First-principles data

[DFT-r2SCAN] CoPt4 [R-3m], (10-11) surface, 7.1 Å film: vacuum work function = 5.5 eV
[DFT-r2SCAN] Y2PdPtAl4 [Amm2]: DOS at EF with SOC = 0.35 per eV per atom
[r²SCAN+rVV10] HgLiCsSe₂ [I4̄m2, No. 119]: calculated VBM–CBM gap = 1.3 eV
[DFT-r2SCAN] hexagonal La₂O₃, Hᵢ-Hᵢ: pair binding energy ((Hᵢ-Hᵢ)⁺² from Hᵢ⁺¹ + Hᵢ⁺¹, positive = bound) = 0.12 eV, pair binding energy ((Hᵢ-Hᵢ)⁰ from Hᵢ⁻¹ + Hᵢ⁺¹, positive = bound) = 0.70 eV, pair binding energy ((Hᵢ-Hᵢ)⁻² from Hᵢ⁻¹ + Hᵢ⁻¹, positive = bound) = -0.10 eV
[DFT-r2SCAN] MnLiAs [P4/nmm, No. 129]: largest atom-resolved magnetic moment = 4.03 Bohr magnetons, μ0M = 0.00 T, magnetic energy difference ΔE = E_other − EFM (lowest-energy other order) = -421 meV per magnetic atom [expt.: ordered moment = 3.72 μB (tetragonal, antiferromagnetic, for Mn, 1.6 K, neutron powder diffraction)]
[DFT-r2SCAN] ZnCo₁₄Fe [Amm2, No. 38]: Fe 3d PDOS at EF (states/eV/Fe atom) = 0.38, Co 3d PDOS at EF (states/eV/Co atom) = 0.75, Zn 3d PDOS at EF (states/eV/Zn atom) = 0.027
[DFT-HSE06] Lu₃GdO₆ [R3, No. 146]: calculated minimum direct energy gap = 5.75 eV, calculated energy gap including spin-orbit interaction = 5.60 eV, ρ = 9.17 g cm⁻³, decomposition energy (negative if stable) = 51 meV per atom
[DFT-r2SCAN] AgCo₂Sb₄ [R3̄m, No. 166]: c33 = 130.3 GPa, c44 = 38.13 GPa, Poisson's ratio (Hill) = 0.349, polycrystalline longitudinal elastic wave velocity vl = 4.060 km s⁻¹, speed of sound (shear waves, polycrystal) = 1.953 km s⁻¹, Debye temperature (elastic) = 240.3 K